At the r2SCAN+rVV10 level, Hg2SnGeAs4 [I-4] shows an energy above hull of 38 meV/atom, a cohesive energy of 2.67 eV/atom, a states at Fermi level of 0.004 per eV per atom, an unenhanced Sommerfeld coefficient of 0.072 mJ/(mol K²), a density of 6.98 g/cm³ and a formation energy with spin-orbit coupling of -0.026 eV/atom. According to r2SCAN, monoclinic AgPd₄S [C2/c] has an energy above hull of 78 meV/atom, a cohesive energy of 3.84 eV/atom, a states at Fermi level of 0.48 per eV per atom, an unenhanced Sommerfeld coefficient of 6.84 mJ/(mol K²) and a density of 9.80 g/cm³. According to r2SCAN, orthorhombic Zn₅PdY₂ [Cmcm] has an energy above hull of 40 meV/atom, a cohesive energy of 2.95 eV/atom, a states at Fermi level of 0.43 per eV per atom, an unenhanced Sommerfeld coefficient of 8.16 mJ/(mol K²) and a density of 6.86 g/cm³. According to r2SCAN+rVV10, orthorhombic IrSr₂C [Immm] has an energy above hull of 16 meV/atom, a cohesive energy of 5.02 eV/atom, a states at Fermi level of 0.52 per eV per atom, an unenhanced Sommerfeld coefficient of 4.88 mJ/(mol K²), a density of 5.38 g/cm³ and a formation energy with spin-orbit coupling of -0.217 eV/atom. According to r2SCAN, tetragonal Pt₄NiLa₂Sb₃ [P4̄m2] has an energy above hull of 52 meV/atom, a cohesive energy of 5.18 eV/atom, a states at Fermi level of 0.49 per eV per atom, an unenhanced Sommerfeld coefficient of 11.6 mJ/(mol K²), a density of 11.38 g/cm³ and a formation energy with spin-orbit coupling of -0.867 eV/atom. At the r2SCAN level, orthorhombic WVO₄ [Cmmm] shows an energy above hull of 38 meV/atom, a cohesive energy of 6.41 eV/atom, a states at Fermi level of 0.26 per eV per atom, an unenhanced Sommerfeld coefficient of 3.66 mJ/(mol K²), a density of 7.77 g/cm³ and a formation energy with spin-orbit coupling of -2.396 eV/atom. At the r2SCAN level, rhombohedral IrRh₂CoLa₆ [R3] shows an energy above hull of 80 meV/atom, a cohesive energy of 5.13 eV/atom, a states at Fermi level of 0.49 per eV per atom, an unenhanced Sommerfeld coefficient of 11.5 mJ/(mol K²), a density of 7.41 g/cm³ and a formation energy with spin-orbit coupling of -0.485 eV/atom. At the r2SCAN level, orthorhombic Au₆Pd₆Ba [Immm] shows an energy above hull of 69 meV/atom, a cohesive energy of 3.88 eV/atom, a states at Fermi level of 0.47 per eV per atom, an unenhanced Sommerfeld coefficient of 14.6 mJ/(mol K²), a density of 13.72 g/cm³ and a formation energy with spin-orbit coupling of -0.244 eV/atom. At the r2SCAN level, hexagonal Ti₄C₂PSe [P6̄m2] shows an energy above hull of 14 meV/atom, a cohesive energy of 6.15 eV/atom, a states at Fermi level of 0.39 per eV per atom, an unenhanced Sommerfeld coefficient of 7.28 mJ/(mol K²) and a density of 5.20 g/cm³. At the r2SCAN level, orthorhombic Ru₅MgSc₆ [Immm] shows an energy above hull of 11 meV/atom, a cohesive energy of 5.30 eV/atom, a states at Fermi level of 0.57 per eV per atom, an unenhanced Sommerfeld coefficient of 16.0 mJ/(mol K²) and a density of 6.49 g/cm³. At the r2SCAN level, monoclinic Ga₅Zn₄Ag₂ [C2/m] shows an energy above hull of 104 meV/atom, a cohesive energy of 2.27 eV/atom, a states at Fermi level of 0.27 per eV per atom, an unenhanced Sommerfeld coefficient of 7.0 mJ/(mol K²) and a density of 7.36 g/cm³. According to r2SCAN, tetragonal Al₃Pd₁₂Ta [P4/mmm] has an energy above hull of 22 meV/atom, a cohesive energy of 4.85 eV/atom, a states at Fermi level of 0.46 per eV per atom, an unenhanced Sommerfeld coefficient of 17.3 mJ/(mol K²), a density of 10.86 g/cm³ and a formation energy with spin-orbit coupling of -0.604 eV/atom. According to r2SCAN, orthorhombic Y₂NaSe₃ [Immm] has an energy above hull of 9 meV/atom, a cohesive energy of 4.81 eV/atom, a states at Fermi level of 0.30 per eV per atom, an unenhanced Sommerfeld coefficient of 4.26 mJ/(mol K²) and a density of 4.97 g/cm³. At the r2SCAN level, Hf2RuPd [Fm-3m] shows an energy above hull of 89 meV/atom, a cohesive energy of 6.46 eV/atom, a states at Fermi level of 0.71 per eV per atom, an unenhanced Sommerfeld coefficient of 6.68 mJ/(mol K²), a density of 13.4 g/cm³ and a formation energy with spin-orbit coupling of -0.691 eV/atom. According to r2SCAN, orthorhombic Sn₈PdCa₄ [Pmm2] has an energy above hull of 103 meV/atom, a cohesive energy of 3.45 eV/atom, a states at Fermi level of 0.50 per eV per atom, an unenhanced Sommerfeld coefficient of 15.3 mJ/(mol K²), a density of 5.78 g/cm³ and a formation energy with spin-orbit coupling of -0.487 eV/atom. According to r2SCAN, orthorhombic Al₂Pt₂Ti [Pmmn] has an energy above hull of 52 meV/atom, a cohesive energy of 5.63 eV/atom, a states at Fermi level of 0.46 per eV per atom, an unenhanced Sommerfeld coefficient of 5.45 mJ/(mol K²), a density of 9.83 g/cm³ and a formation energy with spin-orbit coupling of -0.980 eV/atom. At the r2SCAN level, La2Rh4CuSn3 [P-4m2] shows an energy above hull of 46 meV/atom, a cohesive energy of 5.02 eV/atom, a states at Fermi level of 0.51 per eV per atom, an unenhanced Sommerfeld coefficient of 12.0 mJ/(mol K²), a density of 8.82 g/cm³ and a formation energy with spin-orbit coupling of -0.691 eV/atom. At the r2SCAN level, cubic Ga₂RuLi [Fm3̄m] shows an energy above hull of 50 meV/atom, a cohesive energy of 3.74 eV/atom, a states at Fermi level of 0.39 per eV per atom, an unenhanced Sommerfeld coefficient of 3.64 mJ/(mol K²) and a density of 7.61 g/cm³. At the r2SCAN level, tetragonal AuNiZr [I4mm] shows an energy above hull of 39 meV/atom, a cohesive energy of 5.11 eV/atom, a states at Fermi level of 0.39 per eV per atom, an unenhanced Sommerfeld coefficient of 2.73 mJ/(mol K²), a density of 11.6 g/cm³ and a formation energy with spin-orbit coupling of -0.545 eV/atom. At the r2SCAN level, rhombohedral NdCeN₂ [R3̄m] shows an energy above hull of 0.0 meV/atom, a states at Fermi level of 0.52 per eV per atom, an unenhanced Sommerfeld coefficient of 4.88 mJ/(mol K²), a density of 7.79 g/cm³ and a net moment without the 4f moments of Nd of 0.00 μB per formula unit. At the r2SCAN level, Ti4Ta2Al3N3 [C2/c] shows an energy above hull of 75 meV/atom, a cohesive energy of 6.11 eV/atom, a states at Fermi level of 0.29 per eV per atom, an unenhanced Sommerfeld coefficient of 8.3 mJ/(mol K²), a density of 7.04 g/cm³ and a formation energy with spin-orbit coupling of -1.126 eV/atom. According to r2SCAN, orthorhombic Rh₂MoV₅ [Amm2] has an energy above hull of 48 meV/atom, a cohesive energy of 5.27 eV/atom, a states at Fermi level of 0.93 per eV per atom, an unenhanced Sommerfeld coefficient of 17.52 mJ/(mol K²) and a density of 8.50 g/cm³. According to r2SCAN, hexagonal SnAg₃ [P6̄m2] has an energy above hull of 129 meV/atom, a cohesive energy of 2.84 eV/atom, a states at Fermi level of 0.32 per eV per atom, an unenhanced Sommerfeld coefficient of 3.04 mJ/(mol K²), a density of 9.39 g/cm³ and a formation energy with spin-orbit coupling of 0.131 eV/atom. Experimentally, SnAg3 (Cu3Ti type (oP8), Pmmn) has a density of 9.93 g/cm³. Experimentally, SnAg3 (Pmmn) has a formation enthalpy of -18.76 kJ/mol (298.15 K, solid-state EMF at 327-427 K). According to r2SCAN, CoRuIr [Cmcm] has an energy above hull of 86 meV/atom, a cohesive energy of 6.00 eV/atom, a states at Fermi level of 1.05 per eV per atom, an unenhanced Sommerfeld coefficient of 7.41 mJ/(mol K²), a density of 15.02 g/cm³ and a formation energy with spin-orbit coupling of 0.041 eV/atom. According to r2SCAN, YPdCu [P-6m2] has an energy above hull of 70 meV/atom, a cohesive energy of 4.60 eV/atom, a states at Fermi level of 0.56 per eV per atom, an unenhanced Sommerfeld coefficient of 3.93 mJ/(mol K²) and a density of 7.47 g/cm³. According to r2SCAN, tetragonal Ga₂Ag₂Ca [I4/mmm] has an energy above hull of 49 meV/atom, a cohesive energy of 3.01 eV/atom, a states at Fermi level of 0.48 per eV per atom, an unenhanced Sommerfeld coefficient of 5.65 mJ/(mol K²) and a density of 6.41 g/cm³. According to r2SCAN, Ti4ZnAlO2 [P-6m2] has an energy above hull of 116 meV/atom, a cohesive energy of 5.19 eV/atom, a states at Fermi level of 0.36 per eV per atom, an unenhanced Sommerfeld coefficient of 6.80 mJ/(mol K²) and a density of 5.11 g/cm³. At the r2SCAN+rVV10 level, Rb4RhTeCl12 [P4/mmm] shows an energy above hull of 0.0 meV/atom, a cohesive energy of 3.07 eV/atom, a states at Fermi level of 0.40 per eV per atom, an unenhanced Sommerfeld coefficient of 17.1 mJ/(mol K²), a density of 3.38 g/cm³ and a formation energy with spin-orbit coupling of -1.544 eV/atom. At the r2SCAN level, Y6Pd2Zn [Immm] shows an energy above hull of 17 meV/atom, a cohesive energy of 4.31 eV/atom, a states at Fermi level of 0.98 per eV per atom, an unenhanced Sommerfeld coefficient of 20.70 mJ/(mol K²) and a density of 5.73 g/cm³. At the r2SCAN level, hexagonal InRh₃ [P6₃/mmc] shows an energy above hull of 56 meV/atom, a cohesive energy of 4.88 eV/atom, a states at Fermi level of 0.62 per eV per atom, an unenhanced Sommerfeld coefficient of 5.80 mJ/(mol K²) and a density of 11.64 g/cm³. At the r2SCAN level, orthorhombic ScLaSi₃ [Cmcm] shows an energy above hull of 53 meV/atom, a cohesive energy of 5.11 eV/atom, a states at Fermi level of 0.40 per eV per atom, an unenhanced Sommerfeld coefficient of 4.75 mJ/(mol K²) and a density of 4.40 g/cm³. At the r2SCAN+rVV10 level, La2Co2Si [R-3m] shows an energy above hull of 100 meV/atom, a cohesive energy of 4.96 eV/atom, a states at Fermi level of 0.67 per eV per atom, an unenhanced Sommerfeld coefficient of 7.90 mJ/(mol K²) and a density of 6.26 g/cm³.